orthorhombic perovskite CaVO<sub>3</sub> was studied in PBEsol+DMFT at 600 K, paramagnetic, where its mass enhancement by DMFT equals 1.99, its electronic heat capacity coefficient γ by DMFT, per formula unit equals 12.7 mJ/(mol K²), its largest instantaneous local moment along one axis by DMFT equals 1.58 μB, its paramagnet's largest lasting local moment along one axis by DMFT equals 0.55 μB and its gap of the paramagnet by DMFT equals 0.0 eV. As measured, it has a Sommerfeld coefficient of 9.25 mJ/(mol K²) (below 20 K, by heat-pulse calorimetry, on a polycrystal).